[PET-MAD-S 1.6 (machine-learned potential)] Y2Cu2In in P4/mbm, +1.6% strain applied along the [110] axis: strain energy = 1.175 meV atom⁻¹, applied uniaxial stress (σ > 0 for tension) = 1.132 GPa
[DFT (r2SCAN)] ordered Ga0.2Al0.8P0.2As0.8 in P1, silicon dopant on an arsenic site (site 4 of 4), 1 of 12 replaced: calculated largest spacing between adjacent energy levels near the Fermi level = 1.546 eV, calculated HOMO-LUMO gap = 0.000 eV
[r2SCAN+rVV10] ordered Mg0.5Zn0.5Se in Pmn21, (100) surface, terminated by MgZnSe2 over MgZnSe2: E_surf = 0.59 J/m²
[DFT (r2SCAN)] Mg2In in P-1: lightness in the CIE L*a*b* color space = 94, CIELAB a* = 0.00, b* value = 1, CIE 1976 a,b chroma = 1
[DFT (r2SCAN)] Pt2PdSn6 in P-3m1, (10-10) surface, 3.9 Å film: density of electronic states g(E) within roughly 0.2 eV on either side of the Fermi level = 0.415 states/eV per atom
[r2SCAN+rVV10] Pr3Au3Sb4 in I-43d: mean phonon frequency ⟨ω⟩ for Pr atoms = 106 1/cm, mean phonon frequency ⟨ω⟩ for Au atoms = 85 1/cm, mean phonon frequency ⟨ω⟩ for Sb atoms = 118 1/cm
[DFT (r2SCAN)] KHO in P21: cell volume per atom = 13.6 A^3/atom; vs measured: KHO (P21/c): volume = 14.04 Å³/atom (diffraction)
[r2SCAN with HSE06 band edges] TbSF in P4/nmm, terbium-site vacancy (remark: further charges may be stable): unpaired electron count excluding 4f shells at charge +1 = 0.00, unpaired electron count excluding 4f shells at charge -1 = 0.00, unpaired electron count excluding 4f shells at charge -2 = 1, unpaired electron count excluding 4f shells at charge -3 = 0.00
[DFT (LDA)] GeSc2Se2Te2 in R-3m: ΔEf = -0.56 eV/atom
[DFT (r2SCAN)] Sr3Ge2Si2 in Immm: first-neighbor distance r(Si–Si) = 2.41 Å, nearest-neighbour bond length d(Ge–Si) = 2.49 Å, nearest-neighbour bond length d(Sr–Si) = 3.24 Å
[DFT (r2SCAN)] Ca5Ni4 in C2/m: dip position in the reflection spectrum = 540 nm, R_min at the reflectivity dip = 50 %
[r2SCAN with HSE06 band edges] disilicon dinitride oxide in Cmc21, magnesium dopant on a silicon site, in the growth regime where the defect forms most readily: formation energy ΔEf with the Fermi level at the center of the bandgap = 3.15 eV
[r2SCAN+rVV10] film of face-centered cubic Pt(110) on tetragonal SrAu2O4(110): shortest nearest-neighbor distance across the interface = 1.95 Å, interface dipole = 0.0262 eV
[hybrid DFT (HSE06)] Sr2Cu3O2Se2 in I4/mmm: calculated Eg = 0.88 eV
[DFT (r2SCAN)] Ir3Si4 in Pnma, (100) surface, terminated by half a layer of Si over Si and 2 Ir: E_vac − EF = 4.89 eV
[r2SCAN with HSE06 band edges] AgGeSbO5 in C2/c, O vacancy, site 4e at 0 0.08 0.25, in the growth that favours it most: formation energy ΔEf with the Fermi level at the center of the bandgap = 1.97 eV
[DFT (r2SCAN)] CaPt5As in P4/mmm: nearest-neighbour bond length d(Pt–As) = 2.52 Å, nearest-neighbour bond length d(Ca–Pt) = 2.84 Å
[r2SCAN+rVV10] Tl4ThTe4 in C2/m: energy above the hull (EAH) = 11 meV atom⁻¹, cohesive energy = 3.58 eV/atom, ρ = 7.93 g/cm3, formation energy with SOC = -0.670 eV/atom
[DFT (r2SCAN)] Ta2CuGa3 in P63/mmc: density of states at the Fermi level with spin-orbit coupling = 0.14 per eV per atom
[HSE06+SOC] GaAs0.125P0.5625Sb0.3125/Ge interface on Ge(110): valence band offset Ev(first layer) − Ev(second layer) = -0.390 eV, calculated band gap of the first layer = 1.43 eV, calculated band gap of the second layer = 0.716 eV
[r2SCAN+U] BaFe4O7 in P63/m, at 300 K: a-axis lattice thermal conductivity of a single 100 nm grain = 3.1 W/(m·K), κL along b in a single 100 nm grain = 3.1 W/(m·K), phonon thermal conductivity in the c direction inside one 100 nm grain = 2.3 W/(m·K)
[r2SCAN+U] Cr2W3O12 in R-3: ΔEf = -2.22 eV/atom
[DFT (r2SCAN)] NaLiPbO3 in C2/m: ΔEf = -1.53 eV/atom
[r2SCAN+rVV10] film of hexagonal LaSeF(10-10) on cubic Mg3P2(100): work of separation W_sep = 0.911 J/m², shortest nearest-neighbor distance across the interface = 1.90 Å, interface dipole = -0.402 eV